With PET-OMat-S (machine-learned potential), we obtain for NbTiCN (P3m1) (remark: without LO-TO splitting) a highest Γ-point phonon frequency of 596 cm-1.

With PBE+D3(BJ), we obtain for a neutral Nb-on-Ti antisite in NbTiS4 (P-6m2) (24-atom cell, from the pure elements) an E_f of 0.57 eV.

In experiments on Hf (P63/mmc), the volume is 22.35 Å³/atom (diffraction). Calculations on alpha-Hf with MACE-MPA-0 (machine-learned potential) yield a volume per atom of 22.4 Å^3/atom.

Calculations on Cl2FORu (P42/mnm, No. 136) with DFT (r2SCAN) yield a maximum atomic magnetic moment μ_max of 1.12 Bohr magnetons, a magnetic polarization J of 0.00 T and an energy gain of the FM state over the most stable alternative spin configuration of -224 meV per magnetic atom.

With DFT (r2SCAN), we obtain for Ru5S2Se10Zn2 (Pca21, No. 29) an enthalpy of formation of -0.57 eV per atom.

With DFT (r2SCAN), we obtain for Lu2MgSe4 (Cmmm, No. 65) a magnetic moment per atom of 0.00 μ_B/atom.

Calculations on Li2MgS2 (P42/nmc, No. 137) with DFT (r2SCAN) yield a theoretical band gap of 3.87 eV.

With DFT (r2SCAN), we obtain for NbSb4Ti3 (P-3m1, No. 164) a magnetic moment per atom of 0.00 μ_B/atom.